Calculations on MgAs₂N₄ (No. 148) with r2SCAN yield an incompressibility of 153 GPa.

Calculations on Ca₈InGa₂ (No. 12) with r2SCAN yield a 3d-projected local density of states at the Fermi level per eV per calcium atom of 0.24, a 5s-projected local density of states at the Fermi level per eV per indium atom of 0.008, a 5p-projected local density of states at the Fermi level per eV per indium atom of 0.13, a 4s-projected local density of states at the Fermi level per eV per gallium atom of 0.005 and a 4p-projected local density of states at the Fermi level per eV per gallium atom of 0.11.

With r2SCAN+U, we obtain for Co₂ScSnO₆ (No. 146) a hole effective mass in the ab plane of 3.2 mₑ and a hole mass parallel to the c-axis of 2.5 mₑ.

With r2SCAN+U shifted to the HSE06 gap, we obtain for TlFeF₆ (No. 163) a n_⊥c (λ = 589 nm) of 1.64 and a RI at 589 nm (along c) of 1.67.

With r2SCAN+rVV10 with HSE06 band edges, we obtain for I4/mmm Cs2HgO2(001) on P4/mbm RbAlF4(001) an E_v(Cs₂HgO₂) - E_v(RbAlF₄) of 4.66 eV and an E_c(Cs₂HgO₂) - E_c(RbAlF₄) of -1.59 eV.

Calculations on the oxygen-zinc pair (O_{P}–Zn_{In}) in zincblende InP with HSE06 yield an association energy for (O_{P}-Zn_{In})⁰ formed from O_{P}⁺ + Zn_{In}⁻ (energy cost of separating the pair) of 0.77 eV.

Calculations on La2AuZnSi2 (P-6m2) with PET-OMAD-S (machine-learned potential) yield a ΔE_f of -0.76 eV per atom.

Calculations on In₂Te₅(I) with r2SCAN+rVV10 yield a ⟨V_Bader⟩(In) of 22.8 Å³ and a ⟨V_Bader⟩(Te) of 40.0 Å³.

Calculations on Sr₅TeSe₄ (No. 139) (pressurized to 1 GPa) with r2SCAN yield a min. optical phonon freq. at Γ (imag. as negative) of 39.02 1/cm.

Calculations on Lu₂Si₃O₃N₄ (No. 113) with PBEsol ΔSCF, scaled to measurement yield a predicted lowest Ce³⁺ 4f → 5d excitation energy of 2.76 eV.

Calculations on the 237Np Mössbauer effect in KNpO₂(NO₃)₃ (No. 15) with r2SCAN yield a Np IS vs. NpAl₂ of -42 mm/s.

With r2SCAN, we obtain for the (111) facet of LiLu₄Ge₄ (No. 62) an E_surf of 1.29 J/m^2.

With HSE06 with spin–orbit coupling, we obtain for electrons in CuTe2Br (P21/c) a thermopower S with 1e+18 carriers/cm³ at 900 K of -671 μV K⁻¹, a thermopower S with 1e+19 carriers/cm³ at 900 K of -489 μV K⁻¹, a thermopower S with 1e+20 carriers/cm³ at 900 K of -295 μV K⁻¹ and a thermopower S with 1e+21 carriers/cm³ at 900 K of -114 μV K⁻¹.

Calculations on Li₅AsS₄Br₂ (No. 38) with r2SCAN yield an electric field gradient V_zz at As of -0.22 ×10²¹ V/m², an As-site field-gradient asymmetry parameter of 0.16, a magnitude of the As quadrupole coupling constant of 1.64 MHz, a position of the highest-frequency peak in the arsenic NQR spectrum of 0.826 MHz, an electric field gradient V_zz at Br of 5.09 ×10²¹ V/m² and a Br-site field-gradient asymmetry parameter of 0.75.

With r2SCAN, we obtain for Ga₅P₂As₂Sb (No. 160) an a-axis length of 4.012 Å, a lattice parameter c of 49.25 Å, a crystal density of 4.949 g/cm3 and a mean nearest-neighbor separation of 2.419 Å.

With r2SCAN, we obtain for LaMg₂Sn₂ (No. 123) a reflectance dip wavelength of 430 nm and a R at the reflectance dip of 48 %.

Calculations on Ba₄PdO (No. 63) with r2SCAN yield a ⟨V_Bader⟩(Ba) of 51.6 Å³, a ⟨V_Bader⟩(Pd) of 47.9 Å³ and a ⟨V_Bader⟩(O) of 20.5 Å³.

Calculations on SrZnOSe (P63mc) with r2SCAN yield a m_e* (∥ ab) of 0.18 mₑ and a m_e* along c of 0.40 mₑ.

With r2SCAN+U+rVV10, we obtain for PbMnO₃ (No. 13) a ΔE_f of -1.55 eV per atom.

With r2SCAN, we obtain for ZrPd2 (I4/mmm) an ω_p of 4.49 eV, a root-mean-square Fermi velocity of 4.82 ×10⁵ m/s, a ρλ of 12.8 ×10⁻¹⁶ Ω m², a minimum plasma frequency of 3.54 eV, a largest principal plasma frequency of 4.89 eV and an electrical resistivity times electron mean free path (ρ·λ) for transport along the best axis of 10.6 ×10⁻¹⁶ Ω m².

Calculations on Sc₃AlC₄ (No. 71) with r2SCAN yield a (ρλ)_max (worst transport axis) of 27.0 ×10⁻¹⁶ Ω m².

With r2SCAN, we obtain for CrRhPt₂ (No. 119) an abs(m_spin) on Cr (SOC) of 2.94 Bohr magnetons.

Calculations on CuPtCrO₆ (No. 15) with r2SCAN+U yield a magnitude of the Cr quadrupole coupling constant of 12.4 MHz and a position of the highest-frequency peak in the chromium NQR spectrum of 6.31 MHz.

With PET-OMAD-S (machine-learned potential), we obtain for SrTiSb₂ (No. 166) a min. optical phonon freq. at Γ (imag. as negative) of 108.6 1/cm.